Computed values

* CaIrO₃F (space group Pn3̄): r²SCAN volume per atom 11.8 Å³/atom
* Al₄As₂Se₃ (space group Cm): r2SCAN+rVV10 volume per atom 23.9 Å³/atom
* Ta₅Nb₄Pd₂ (space group C2/m): r²SCAN volume per atom 17.5 Å³/atom
* MnCuAl₂ (space group P4/mmm): r²SCAN volume per atom 13.3 Å³/atom
* Rb₂ZrBr₆ (space group Fm3̄m): r²SCAN volume per atom 34.7 Å³/atom
* Li2DyRhPt2 (space group P-3m1): GGA-PBEsol volume per atom 15.1 Å³/atom
* Ca₄TiSiO₈ (space group Cmmm): GGA-PBEsol volume per atom 11.3 Å³/atom
* MgAg₂SiTeSe₃ (space group Cm): PET-OMat-S (machine-learned potential) volume per atom 27.3 Å³/atom
* GePS (space group C2/m): rev-vdW-DF2 volume per atom 22.1 Å³/atom
* Ti₄CN₃ (space group P2/m): GGA-PBEsol volume per atom 9.5 Å³/atom
* Sc3O2S2 (space group P-6m2): r²SCAN volume per atom 14.8 Å³/atom
* CsRbGeBr₄ (space group I4mm): MACE-MPA-0+D3(BJ) (machine-learned potential) volume per atom 38.1 Å³/atom
* CuCr₄RhSe₈ (space group F4̄3m): r²SCAN volume per atom 20.2 Å³/atom
* Cd₃BN₃ (space group P4/mmm): WC volume per atom 13.3 Å³/atom
* Ta₃V₃CN₂ (space group P3m1): PET-OMAD-S (machine-learned potential) volume per atom 11.9 Å³/atom
* PbSi₂Ge₃ (space group P3m1): DFT-LDA volume per atom 23.1 Å³/atom
* Sr3MgMn2O7 (space group Pmm2): r2SCAN+U volume per atom 13.1 Å³/atom
* CsPmGeBr₆ (space group P312): r2SCAN+rVV10 volume per atom 40.1 Å³/atom
* ordered Sn₀.₂₅Si₀.₇₅ (space group P3m1): PET-OMat-S (machine-learned potential) volume per atom 23.9 Å³/atom
* Ta₂PdS₆ (space group C2/m), +2% (100) biaxial strain: HSE06+D3(BJ) volume per atom 18.7 Å³/atom; vs experimental value: unstrained Ta2PdS6 (C2/m): volume = 19.25 Å³/atom (diffraction)
* PaV₂Si₂C (space group I4/mmm): r²SCAN volume per atom 15.2 Å³/atom
* Y₅Zn₂Ga (space group I4/mcm): r²SCAN volume per atom 25.7 Å³/atom
* K₂ThF₆ (space group P6̄2m): r²SCAN volume per atom 15.8 Å³/atom
* FeNi₆Sb (space group P4/mmm): r²SCAN volume per atom 11.8 Å³/atom
* CaBa4Se3S2 (space group Cm): GGA-PBEsol volume per atom 31.9 Å³/atom
* CsInBr₂ (space group R3̄m): LAK volume per atom 43.7 Å³/atom
* Sc₂Pt₂Zn (space group P4/mbm): r²SCAN volume per atom 18.2 Å³/atom
* Nb₂PtAu (space group Cmmm): r²SCAN volume per atom 16.7 Å³/atom
* La₂RhAgZn₄ (space group Amm2): r²SCAN volume per atom 20.1 Å³/atom
* C₆H₇ClN₂O₃ (space group P2₁/c): r2SCAN+rVV10 volume per atom 9.9 Å³/atom; vs experimental value: volume = 10.57 Å³/atom (150 K, diffraction)
* HgCd₃STe₃ (space group P3m1): PBEsol+U volume per atom 31.9 Å³/atom
* MgAg2In (space group Fm-3m): r²SCAN volume per atom 18.7 Å³/atom